Compound; Space group; Case; Method; Remark; Result; experimental value
A15 Mo₃Ge; -; -; DFT-r2SCAN; -; formation energy -0.16 eV per atom; formation enthalpy = -0.0544 eV/atom
V6AuGa; Pm-3; -; DFT-r2SCAN; -; states at the Fermi level 1.13 per eV per atom; -
Mg2GdAg; I4/mmm; -; DFT-HSE06; -; "density of states within about 0.4 eV of the Fermi level 0.408 states/eV per atom; largest spin moment on one atom 7.415 μB"; -
2D heterostructure MoSeTe/SnS₂; -; -; HSE06 with r2SCAN's spin-orbit shift; unreliable, as it has next to no gap; "calculated lower sheet's gap 2.457 eV; calculated upper sheet's gap 1.592 eV"; -
ScNiSn2; Cmcm; -; DFT-r2SCAN; -; "plasma frequency 3.71 eV; rms Fermi velocity 5.16 ×10⁵ m/s; resistivity times mean free path 19.6 ×10⁻¹⁶ Ω m²; lowest plasma frequency 2.86 eV; highest plasma frequency 4.13 eV; resistivity times mean free path along best axis 15.8 ×10⁻¹⁶ Ω m²"; -
C12H16O2; P-1; -; r2SCAN+rVV10; -; bulk modulus 12 GPa; -
rhombohedral Er₂GaAl₃; R3̄m, no. 166; -; DFT-r2SCAN; 4f moments left out; magnetic moment 0.00 μB per atom; -
In2Al5As4P3; R3m; -; r2SCAN+rVV10; -; calculated smallest direct gap 1.516 eV; -
orthorhombic BaCu₂O₃; Cmmm, no. 65; at 600 K; DFT-r2SCAN; -; "median free path (heat carriers) 9.0 nm; median speed (heat carriers) 2.9 km/s; median lifetime (heat carriers) 3.5 ps"; -
triclinic CdSc₂SeTe₃; P1, no. 1; -; DFT-HSE06; -; volume 35.7 Å³ per atom; -
haydeeite (Cu₃Mg(OH)₆Cl₂); -; -; r2SCAN+rVV10; -; "rms displacement at 298 K (H, c) 0.123 Å; rms displacement at 298 K (H, perpendicular to c) 0.174 Å; rms displacement at 298 K (Cl, c) 0.103 Å; rms displacement at 298 K (Cl, perpendicular to c) 0.126 Å"; -
ThNiIn; P-62m; -; r2SCAN+rVV10; -; "shear modulus 42.7 GPa; Young's modulus 113 GPa"; -
tetragonal Mn₂CoGe; I4̄m2, no. 119; double counting: fixed, kelvin: 600; r2SCAN+DMFT at 600 K with a fixed double counting; -; magnetic ions' share of the states at the poorer edge of the gap by DMFT, taken as 0 if there is no gap or a wide band sets it 0.00 %; -
rhombohedral BaNiRh₂; R3m, no. 160; -; DFT-r2SCAN; -; "electrons per atom (filled shells, Ba 5p) 6.0; band centre from the Fermi level (filled shells, Ba 5p) -13.44 eV; electrons per atom (filled shells, Ni 3d) 8.8; band centre from the Fermi level (filled shells, Ni 3d) -1.67 eV; electrons per atom (filled shells, Rh 4d) 8.4; band centre from the Fermi level (filled shells, Rh 4d) -2.59 eV"; -
antiperovskite Mn₃PtN; -; -; BEEF-vdW; not the ground state; "density of states within about 0.2 eV of the Fermi level 0.845 states/eV per atom; spin polarisation near the Fermi level 9.70 %; largest spin moment on one atom 3.264 μB"; -
hexagonal CoRu₇; P6̄m2, no. 187; -; DFT-r2SCAN; -; "vibrational free energy (50 K) 36 meV/atom; vibrational free energy (100 K) 34 meV/atom; vibrational free energy (200 K) 20 meV/atom; vibrational free energy (298 K) -4 meV/atom; vibrational free energy (600 K) -121 meV/atom; vibrational free energy (1000 K) -336 meV/atom"; -
tetragonal Ca₄GeSe₅; I4, no. 79; -; r2SCAN+rVV10 and r2SCAN; -; "largest longitudinal e 0.48 C/m²; largest longitudinal d 8.2 pC/N; largest shear d 19.4 pC/N; size of hydrostatic d 3.9 pC/N; largest longitudinal g 38.6 mV m/N; largest thickness coupling k2 1.3 %"; -
MgCr2O4; Cmcm; -; r2SCAN+U; -; "field gradient Vzz (Mg) 2.33 ×10²¹ V/m²; field gradient's asymmetry (Mg) 0.31; quadrupole coupling size (Mg) 11.2 MHz; highest NQR line (Mg) 3.30 MHz; field gradient Vzz (Cr) -3.57 ×10²¹ V/m²; field gradient's asymmetry (Cr) 0.09"; -
NiAs-type platinum monobismuthide (112̄0) surface; -; -; DFT-r2SCAN; -; adsorption energy of whole H2O in r2SCAN -0.27 eV; -
quadruple perovskite YMn₃Al₄O₁₂; -; -; r2SCAN+U; -; calculated band gap 2.98 eV; -
rhombohedral Tl₂Pb(SeO₄)₂ (101̄1) surface; R3̄m, no. 166; terminated by a half-occupied layer of Pb over Tl, from the bulk band edges; DFT-HSE06; -; surface electron affinity 1.89 eV; -
KNaLaNbO5; P4/nmm; self-trapped hole; DFT-r2SCAN; -; "trapping energy 0.96 eV; level above valence band 2.63 eV; distortion energy 1.67 eV"; -
triclinic Rb₂SnSe₂S; P1̄, no. 2; -; r2SCAN+rVV10; -; "nearest neighbours (Sn–Se) 2.46 Å; nearest neighbours (Sn–S) 2.47 Å; nearest neighbours (Rb–Se) 3.36 Å"; -
tetragonal silver gallium sulfide; -; -; DFT-PBEsol; without LO-TO splitting; highest zone-center phonon 351 cm⁻¹; highest zone-centre phonon = 368.3 cm⁻¹ (E(TO) mode)